Computed values

formula	symmetry	system	theory	remark	result	observed
ZnTe with P impurities at 10^19.1 cm⁻³, grown at 1000 °C under conditions corresponding to 0.27 on a scale from anion-poor (0) to anion-rich (1)	-	-	HSE (33% exact exchange) defect energies in mass action	in holes, at the solubility limit	log₁₀(doping limit/cm⁻³) 19.58	-
Y3GaN4	P-4m2	-	GGA-PBEsol	-	bulk modulus B 124 GPa	-
LuTiNbO6	R3	-	HSE	-	cell volume per atom 12.6 Å³ per atom	-
Pd2PtTl3	Cmmm	-	r²SCAN	-	enthalpy of formation -0.23 eV per atom	-
Li2SnTe2	P-3m1	-	r2SCAN+rVV10	-	calculated direct band gap 1.41 eV	-
LaUO4	I4_1/a	-	GGA-PBE	-	cell volume per atom 14.0 Å³ per atom	-
WSe2 with Ta impurities at 10^19.3 cm⁻³, grown at 650 °C under conditions corresponding to 0.6 on a scale from anion-poor (0) to anion-rich (1)	-	-	r2SCAN	-	decimal logarithm of the hole number density per cubic centimetre 18.86; acceptor level E_A 0.0911 eV; log10 of the solid solubility limit in atoms/cm³ 20.64; supersaturation (μ − μ_sat) -0.576 eV	-
SnSi3O8	Immm	-	SCAN	-	cell volume per atom 8.8 Å³ per atom	-
Ti3In4	P4/mbm	-	r2SCAN, from the Fermi surface	-	directionally averaged Drude plasma energy 1.94 eV	-
MnCuGe	F-43m	-	r²SCAN	-	site magnetic moment (max.) 3.91 Bohr magnetons; magnetization 0.95 T; magnitude of the spin polarisation of the Fermi-level density of states 96 %; magnetic energy difference ΔE = E_other − E_FM (lowest-energy other order) 117.8 meV per magnetic atom	-
cubic cesium perchlorate	-	-	r²SCAN	-	ε_inf 2.11; minimum optical vibrational frequency 59 cm⁻¹; maximum phonon frequency ω_max at Γ (with NAC) 1152 cm⁻¹; negative-permittivity bandwidth in the 770–1250 cm⁻¹ range 51 cm⁻¹	-
ZnThN2	R-3m	-	r²SCAN	-	cell volume per atom 18.2 Å³ per atom	-
Lu2GaAlO6	C2/m	-	PBE+D3	-	cell volume per atom 11.2 Å³ per atom	-
Cu2ZnTcO6	Cmmm	-	r²SCAN	-	cell volume per atom 10.4 Å³ per atom	-
In2Ga3AlN6	Cm	neutral vacancy on the Ga sublattice (V_Ga) (site 3 of 3), calculated in a cell of 24 atoms	GGA-PBEsol	-	avg. 1NN radial relaxation around the defect (+ outward, − inward) 0.182 Å; largest displacement of a host atom 0.246 Å	-
LiBe2F5	C2/c	-	r2SCAN+rVV10	-	net magnetic moment μ 0.00 μB/atom	-
H in Rh with 10 ppm Pt at 150 °C and +0.8 GPa	-	-	PBE with harmonic transition-state theory and trapping	positive pressure is hydrostatic tension	log₁₀[D_app/(m² s⁻¹)] -12.01; log₁₀ Φ (Φ in mol·m⁻¹·s⁻¹·Pa^−0.5) -14.83	-
Cs3MnO4	Imm2	-	r2SCAN+U	the magnetic order is undecided	site magnetic moment (max.) 1.56 Bohr magnetons; magnetization 0.12 T; magnetic energy difference ΔE = E_other − E_FM (lowest-energy other order) 0.0 meV per magnetic atom	-
hcp lanthanum	P6_3/mmc	-	GGA-PBE	-	cell volume per atom 37.7 Å³ per atom	La (Fm-3m): volume = 37.30 Å³/atom (diffraction)
lonsdaleite (carbon)	P6_3/mmc	-	PET-MAD-S 1.6 (machine-learned potential)	-	polycrystalline shear modulus in the Voigt-Reuss-Hill approximation 493.4 GPa; VRH-averaged elastic modulus E 1050 GPa; C11 1103 GPa; C12 83.83 GPa; C13 12.26 GPa; C33 1187 GPa	C (Fd-3m): Young's modulus = 1140 GPa (single crystal, GHz ultrasonic interferometry); C (diamond, Fd-3m): shear modulus = 540 GPa
Hf2VCN2	P3m1	-	PET-MAD-S 1.6 (machine-learned potential)	-	C44 176.1 GPa; Poisson's ratio (Hill) 0.226; longitudinal sound velocity v_l (polycrystalline) 6.160 km/s; transverse acoustic velocity v_T in polycrystalline form 3.663 km/s; θ_D from the mean sound velocity 544.2 K	-
Na2Ca2(CO3)3	Amm2	-	HSE	-	calculated band-gap energy 6.66 eV	optical gap = 6.05 eV (powder, UV cutoff edge in diffuse reflectance)
Ni2SSe	P4mm	sheet, 3L	rev-vdW-DF2	doubtful	energy of cleavage 0.55 J m⁻²	-
Ni2BeP	Fm-3m	-	r²SCAN	-	cell volume per atom 9.6 Å³ per atom	-